First-principles data

rock-salt manganese(II) oxide (space group Fm-3m, cubic)
functional: HSE06
calculated band gap: 2.97 eV
experiment: band gap = 3.7 eV

CaGe7Rh3 (space group R-3c, rhombohedral)
functional: r²SCAN
calculated band gap: 0.00 eV

GeO4Pt (space group I4_1md, tetragonal)
functional: HSE06
calculated band gap: 2.76 eV

AgAlY (space group P6_3/mmc, hexagonal), on the lattice of MgYAl
functional: HSEsol+SOC
calculated band gap: 0.00 eV

thortveitite-type ytterbium disilicate
functional: r²SCAN
calculated band gap: 1.01 eV

Nb6TeS (space group Pm-3), 1 + 1 superlattice
functional: HSE06
calculated band gap: 0.00 eV

ClO4Sb2Y (space group P4/mmm, tetragonal)
functional: r²SCAN
calculated band gap: 1.14 eV

Ag0.733Cu1.267ZnSnS4 (space group I-42m, tetragonal), random solid solution
functional: HSE06
calculated band gap: 1.12 eV

CoMn (space group Pm-3m, cubic)
functional: MVS
calculated band gap: 0.00 eV

CoFeGeSi (space group P2_1, monoclinic)
functional: HSE06
calculated band gap: 0.00 eV

Ag2Au8Mn (space group C2/m, monoclinic)
functional: r²SCAN
calculated band gap: 0.00 eV

CsF6K2W (space group P2_1/c, monoclinic)
functional: HSE06
calculated band gap: 2.66 eV

In2LaMg2YZn4 (space group C222, orthorhombic)
functional: r²SCAN+SOC
calculated band gap: 0.00 eV

AlIn5P3Sb3 (space group Amm2, orthorhombic)
functional: HSE03
calculated band gap: 0.00 eV

KMoNpO6 (space group P-31c, trigonal)
functional: HSE06
calculated band gap: 1.95 eV

LaO6PtSb (space group P312, trigonal)
functional: HSE06
calculated band gap: 4.15 eV

Al3InN2P2 (space group Cm, monoclinic), on the lattice of InAl3N2As2
functional: HSEsol
remark: doubtful
calculated band gap: 0.31 eV

silver trifluoride (space group R-3c, rhombohedral)
functional: HSE06
remark: doubtful
calculated band gap: 0.00 eV

Cl6NaRb2V (space group Fm-3m, cubic)
functional: r²SCAN+U+rVV10
calculated band gap: 1.45 eV

NP3Sr6 (space group R-3, rhombohedral)
functional: HSE06
calculated band gap: 1.54 eV

AlNTi3 (space group Pm-3m, cubic)
functional: r²SCAN
calculated band gap: 0.00 eV

copper metaborate (space group I-42d, tetragonal)
functional: HSEsol
calculated band gap: 3.69 eV
experiment: optical gap = 4.0 eV (roughly, the edge of charge-transfer absorption, at an unstated temperature)

Y2Si2O7 (space group P21/m), +1% biaxial strain in the (010) plane, other dimensions held
functional: r²SCAN
calculated band gap: 5.88 eV

As6CoMn (space group C2/m, monoclinic)
functional: HSE06
calculated band gap: 0.00 eV